Experimental results

composition	unit-cell volume (lab-measured) [Å³]
Bi2Te4O11 (P21/c, Z = 4, diffraction)	1047
Fe3O4 (F-43m, Z = 8, diffraction)	591.5
KAl2P2H5O11 (P212121, Z = 4, diffraction)	873.7
AgI (cF8, F-43m, Z = 4)	270.8